crystal  symmetry  system  functional  result  experiment
KRhF₆  #148  -  r2SCAN meta-GGA  F₂ release energy 2.30 eV per molecule; mass loss as F₂ in the first decomposition step 7.4 %  -
La2VMoN4  P-6m2  -  PET-MAD-S 1.6 (machine-learned potential)  volume 12.5 Å3/atom  -
gold(I) oxide  #227  ISPIN = 1  DFT (PBE)  ρ 6.51 g/cm3; energy of cohesion 2.84 eV per atom  -
chromium(II) sulfide  #15  -  r2SCAN meta-GGA  volume 16.7 Å3/atom  CrS (P63/mmc): volume 14.81 Å³/atom (diffraction)